formula & symmetry & system & expt. & theory & remark & result \\
\hline
Cs2CdGeCl6 & Fm-3m & - & - & hybrid DFT (HSE06) & - & computed min. direct gap 3.53 eV; computed energy gap including spin-orbit interaction 2.66 eV \\
hexagonal CaIn$_{2}$P$_{2}$ & P6$_{3}$/mmc & - & - & r²SCAN + SOC & The undoped crystal's own electrons and holes change the coefficient by 10 μV/K or more up to 10¹⁸ per cm³ at 900 K, and the second set's often at heavier doping and lower temperature too. Those values hang on the gap, and on giving electrons and holes the same relaxation time. r2SCAN usually makes a gap too narrow & 600 K conductivity-to-relaxation-time ratio (undoped) 0.0015 ×10¹⁸ per Ω m s; 900 K conductivity-to-relaxation-time ratio (undoped) 0.041 ×10¹⁸ per Ω m s \\
AlRhNpO6 & P42nm & - & - & DFT (r2SCAN) & - & conduction-band density-of-states effective mass 4.1 m0; N$_{C}$ (300 K) 2.1e+20 cm^-3; energy separation to the next conduction band of the same spin 0.02 eV; effective hole mass 3.6 m0; DOS effective mass m*$_{DOS}$ (holes) 4.4 m0; effective density of states at the valence band edge at 300 K 2.3e+20 cm^-3 \\
hexagonal TmCuGe & P6$_{3}$/mmc & - & - & r²SCAN + SOC & The undoped crystal's own electrons and holes change the coefficient by 10 μV/K or more up to 10²¹ per cm³ at 300 K, up to 10²¹ at 600 K and up to 10²¹ at 900 K, and the second set's often at heavier doping and lower temperature too. Those values, of which some even have their sign reversed, hang on the overlap, and on giving electrons and holes the same relaxation time. r2SCAN can close a real gap. In the DFT code and without spin-orbit coupling, HSE06 gives these bands no gap & 300 K conductivity-to-relaxation-time ratio (undoped) 180 ×10¹⁸ per Ω m s; 600 K conductivity-to-relaxation-time ratio (undoped) 180 ×10¹⁸ per Ω m s; 900 K conductivity-to-relaxation-time ratio (undoped) 180 ×10¹⁸ per Ω m s \\
Nb3VRh4In2 & Amm2 & - & - & DFT (r2SCAN) & - & mean nearest-neighbour (NN) distance of niobium for a coordination number of 8 2.731 Å \\
BaMgPF & P4/nmm & - & - & DFT (r2SCAN) & - & min. optical phonon freq. at Γ (imag. as negative) 77.33 cm-1; average high-frequency dielectric constant 5.079; zero-frequency electronic refractive index (directional average) 2.254; Δn (n$_{e}$ − n$_{o}$) -0.283 \\
monoclinic HgPb$_{2}$I$_{4}$ & C2/m & - & - & hybrid DFT (HSE06) & - & E$_{form}$ -0.68 eV atom⁻¹ \\
orthorhombic KU$_{2}$Se$_{6}$(011) surface & Immm & terminated by a half layer of K, with Se beneath & - & r²SCAN+rVV10 & - & magnetic moment within the atomic spheres of the uppermost U atoms 1.75 μ_B \\
RhPtSn2 & Pmc21 & - & - & DFT (r2SCAN) & - & unscreened free-electron (Drude) plasma energy 4.10 eV; smallest principal Drude plasma energy ħω_p 3.11 eV; energy of the lowest-lying plasmon 15.59 eV; solar absorptivity of the opaque material 44 %; visible light transmittance of a 10 nm film 26 %; width of the hyperbolic region 0.00 eV \\
Tl2PuO2Cl4 & C2/m & - & - & r²SCAN+U & - & distance to the convex hull 106 meV atom⁻¹; ρ$_{calc}$ 5.85 g/cm3 \\
AgCuGa2Se4 & I-4 & Cu on Ga's site, site 2d at 0 0.5 0.75 & - & r²SCAN with HSE06 band edges & further charges may be stable & trap level E$_{t}$ − E$_{v}$ (−/2−) 1.12 eV; trap depth E$_{c}$ − E$_{t}$ (−/2−) 0.18 eV \\
Pb$_{x}$Sn$_{1-x}$S (x = 0.636) & Fm$\bar{3}$m & random substitutional alloy & - & r²SCAN+rVV10 & - & E$_{form}$ -0.58 eV atom⁻¹ \\
Ca3Ir2Ga & R-3c & neutral Ir vacancy, 24-atom cell & - & TM & - & DOS near E$_{F}$ (about ±0.4 eV) 0.549 states/eV per atom \\
monoclinic AcNpO$_{4}$ & C2/c & - & - & r²SCAN+U & - & magnitude of m$_{s}$(Np) with SOC 1.67 μ_B; total spin moment (SOC included) 1.87 μB per formula unit \\
VNi3 & Fmmm & - & VNi3 (I4/mmm): volume = 11.14 Å³/atom (diffraction) & DFT (r2SCAN) & - & cell volume per atom 10.9 A^3/atom \\
tetragonal Sr$_{2}$Ag$_{4}$SnGe$_{3}$ & P$\bar{4}$m2 & - & - & DFT (r2SCAN) & - & lightness (L*) 74; a* (CIELAB colour) 12; b* coordinate in CIELAB colour space 16; chroma in the CIE L*a*b* colour space 20 \\